First-principles data

At the PBEsol level, Sc3B2N5 (I-4m2) (remark: doubtful) shows a hole mass (harmonic mean over directions) of 1.520 m_e.

At the r2SCAN+U level, orthorhombic KNi₄P₃O₁₂ (#58) shows a calculated least direct gap of 3.67 eV.

At the r2SCAN level, orthorhombic PtCaGe₂ (#63) shows a volume of 19.7 Å³ per atom.

According to r2SCAN, tetragonal ZnBa₂Se₂F₂ (#115) has an elastic constant (C11) of 101 GPa, an elastic constant (C12) of 25.6 GPa, an elastic constant (C13) of 40.5 GPa, an elastic constant (C33) of 63.6 GPa, an elastic constant (C44) of 36.0 GPa and an elastic constant (C66) of 24.8 GPa.

According to HSE06, alpha-GeSe (Pnma) has a calculated least direct gap of 1.41 eV and a calculated band gap with spin-orbit coupling of 1.08 eV. Experiment gives it a smallest direct gap of 1.15 eV (single crystal, room-temperature absorption) and a band gap of 1.16 eV (orthorhombic).

At the r2SCAN+rVV10 level, rhombohedral Sn₂Cu₁₇ (#166) shows a net magnetic moment of 0.00 μB per atom.

According to r2SCAN, tetragonal FeTaZr₂ (#99) has a states at the Fermi level of 0.83 per eV per atom.

At the r2SCAN+rVV10 level, C28H20N2 (P-1) shows an energy above hull of 199 meV/atom, a cohesive energy of 5.39 eV/atom and a density of 1.36 g/cm³.

According to r2SCAN+U, DyNi(SO4)(OH)3 (Pnma) has an electron density of states mass of 27 m_e, an effective density of conduction states at 300 K of 3.4e+21 per cm³, a distance to the next conduction band of its spin of 0.00 eV, a hole mass of 10 m_e, a hole density of states mass of 11 m_e and an effective density of valence states at 300 K of 9.2e+20 per cm³.

According to HSE06, cubic Cu₃V (#221) (lattice fixed to that of VIr₃) has a lowest optical phonon at the zone centre (negative if imaginary) of 143.0 cm⁻¹.

According to r2SCAN, monoclinic Zn₈Au₃La₃ (#12) has a mean Bader basin volume (La) of 21.9 Å³, a mean Bader basin volume (Au) of 25.7 Å³ and a mean Bader basin volume (Zn) of 16.6 Å³.

At the r2SCAN+rVV10 level, orthorhombic Na₂MoO₂F₄·H₂O (#19) shows a calculated band gap of 4.03 eV.

According to r2SCAN+U, FeTaO4 (Pbcn) has a largest spin moment within a sphere of 4.02 μB, a mean spin splitting in the top 1 eV of filled states of 0.025 eV, a mean spin splitting in the bottom 1 eV of empty states of 0.023 eV and a best other order less best altermagnet of 0.3 meV per magnetic atom. Experiment gives FeTaO4 (P42/mnm) an ordered moment of 2.96 μB (for Fe, 77 K).

At the HSE06 level, trigonal InGeSe₃ (#162) shows a calculated least direct gap of 1.84 eV and a calculated band gap with spin-orbit coupling of 1.39 eV.

According to r2SCAN, Sc8Al2Sn (C2/m) has a mean Bader charge (Al) of -2.14 e and a mean Bader charge (Sn) of -2.25 e.

At the r2SCAN+rVV10 level, the 121Sb Mössbauer spectrum of Na8SiSb4 (Fd-3m) shows an isomer shift against InSb (Sb) of 0.93 mm/s, a quadrupole coupling (Sb) of -14.18 mm/s, a field gradient Vzz (Sb) of 32.3 ×10²¹ V/m² and a field gradient's asymmetry (Sb) of 0.00.

According to r2SCAN, monoclinic ReEu₂CaO₆ (#14) has a field gradient Vzz (Ca) of -0.56 ×10²¹ V/m², a field gradient's asymmetry (Ca) of 0.28, a quadrupole coupling size (Ca) of 0.550 MHz, a highest NQR line (Ca) of 0.117 MHz, a field gradient Vzz (Re) of -8.32 ×10²¹ V/m² and a field gradient's asymmetry (Re) of 0.92.

According to HSE06 with spin–orbit coupling, electrons in monoclinic Sn₃O₄ (#14) has a Seebeck coefficient at 900 K (doping 1e+18 per cm³) of -626 μV/K, a Seebeck coefficient at 900 K (doping 1e+19 per cm³) of -428 μV/K, a Seebeck coefficient at 900 K (doping 1e+20 per cm³) of -235 μV/K and a Seebeck coefficient at 900 K (doping 1e+21 per cm³) of -76 μV/K.

According to r2SCAN+rVV10 and r2SCAN, rhombohedral GeP₂Se₆ (#146) has an electron Frohlich coupling of 0.357, an electron polaron binding of 7.9 meV, an electron polaron mass of 0.21 m_e, a hole Frohlich coupling of 0.953, a hole polaron binding of 21 meV and a hole polaron mass of 1.5 m_e.

According to HSE06, tetragonal NbBO₄ (#141) (temperature: 300) has a lattice thermal conductivity in its best direction at 300 K by the Boltzmann equation in HSE06 of 49.71 W/(m K), a mean lattice thermal conductivity with one isotope of each element at 300 K by the Boltzmann equation in HSE06 of 40.79 W/(m K), a share of the heat-carrying phonons' scattering that is by four-phonon collisions at 300 K by the Boltzmann equation in HSE06 of 2.3 %, a free path beyond which half of the heat is carried at 300 K by the Boltzmann equation in HSE06 of 110.7 nm, a lattice thermal conductivity along a at 300 K by the Boltzmann equation in HSE06 of 36.04 W/(m K) and a lattice thermal conductivity along b at 300 K by the Boltzmann equation in HSE06 of 36.04 W/(m K).

At the HSE06 level, orthorhombic CaCd₃O₄ (#65) (biaxially strained by +1% in the (001) plane) shows a calculated smallest direct gap of 1.543 eV, an energy relative to the unstrained cell of 1.789 meV/atom and a mean in-plane stress, positive in tension of 2.232 GPa.

At the r2SCAN level, the (101) facet of tetragonal ErB₂C₂ (#127) (top layer Er, then BC) shows a work function of 2.70 eV.

At the PBE level, LiGdF4 (I41/a) shows a formation energy of -3.71 eV per atom.

According to r2SCAN, Ta2AlCo5 (C222) (+1.2% uniaxial strain along [100]) has a net magnetic moment of 0.48 μB per atom.

At the r2SCAN level, monoclinic KBS₄O₁₂Cl₄ (#9) shows a largest electrons' part of the Pockels coefficient of 0.28 pm/V.

At the r2SCAN+U level, rhombohedral HgMoS₂O₈ (#148) shows a mean electron effective mass of 3.30 electron masses.

According to r2SCAN+rVV10 with HSE06 band edges, a vacancy on the S sublattice in 2H-SnS₂ (#164) (in the growth limit that most favours this defect) (remark: further charges may be stable) has a formation energy with Fermi level at valence band top (charge +2) of -1.03 eV, a formation energy with Fermi level at valence band top (charge +1) of 0.22 eV and a formation energy with Fermi level at valence band top (charge 0) of 1.58 eV.

At the r2SCAN level, monoclinic NbTa₂HfC₄ (#10) shows a states at Fermi level with spin-orbit coupling of 0.30 per eV per atom and a cohesive energy with spin-orbit coupling of 8.03 eV/atom.

According to MS2, rhombohedral CsIO₃ (#160) has a formation energy of -1.03 eV per atom. Measurements on CsIO3 (phase not stated) find a formation enthalpy of -525.9 kJ/mol (298 K).

According to r2SCAN, tetragonal Pd₂SrAsP (#107) has a shear modulus of 46.0 GPa, a Young's modulus of 120 GPa, a Poisson ratio of 0.30, a density of 7.20 g/cm³, a hydrostatic bulk modulus of 99.4 GPa and a universal anisotropy index of 0.27.

At the r2SCAN level, monoclinic GeSiON₂ (#4) shows a mean longitudinal polar phonon of 96 meV.

At the r2SCAN level, L12 Pt3Sn (Pm-3m) (+0.5% biaxial strain in the (111) plane) shows a lowest optical phonon at the zone centre (negative if imaginary) of 83.52 cm⁻¹.